tetragonal Fe2B (I4/mcm): calculated and measured properties

Thermal expansion at 300 K: calculated: r²SCAN 10.1 10⁻⁶/K; r²SCAN, quasi-harmonic to first order 9.6 10⁻⁶/K | expt.: 7.85 10⁻⁶/K (CuAl2 type); 8 10⁻⁶/K (approximate, up to about 700 C)
Bulk modulus: calculated: r²SCAN 240 GPa | expt.: 235 GPa (powder, X-ray diffraction in a diamond anvil cell); 164 GPa
Lattice constant a: calculated: rVV10 5.063 Å; revTPSS 5.005 Å; HSE 5.201 Å; revPBE+D3 4.997 Å; GGA-PBE 5.049 Å; PBE0 5.108 Å; r²SCAN 5.09 Å; vdW-DF-cx 5.008 Å; LAK 5.206 Å; DFT-LDA 4.929 Å; HSE06+D3 5.062 Å; GGA-PBEsol 5.008 Å; optB86b-vdW 5.023 Å; r²SCAN+rVV10 5.078 Å | expt.: 5.1 Å (tetragonal)
Density: calculated: GGA-PBEsol 7.762 g/cm³; r²SCAN 7.41 g/cm³; GGA-PBE 7.544 g/cm³; revTPSS 7.75 g/cm³ | expt.: 7.43 g/cm³; 7.34 g/cm³ (tetragonal, theoretical density)
Formation energy: calculated: revTPSS -0.357 eV/atom; revPBE+D3 -0.369 eV/atom; BEEF-vdW -0.278 eV/atom; DFT-LDA -0.315 eV/atom; MACE-MPA-0 (a learned potential that was trained on PBE), at its own relaxed structure and not DFT's -0.296 eV/atom; r²SCAN -0.243 eV/atom; HSE -0.158 eV/atom; LAK -0.123 eV/atom; PBE0 -0.158 eV/atom; r²SCAN+D3 -0.261 eV/atom; PET-OMat (a learned potential that was trained on PBE), at its own relaxed structure and not DFT's -0.307 eV/atom; PET-OMATPES (a learned potential that was trained on r²SCAN), at its own relaxed structure and not DFT's -0.237 eV/atom; TM -0.347 eV/atom; GGA-PBEsol -0.363 eV/atom | expt.: -17 kcal/mol, or -0.246 eV/atom (formation enthalpy, 298 K); -71.13 kJ/mol, or -0.2457 eV/atom (formation enthalpy, 298 K)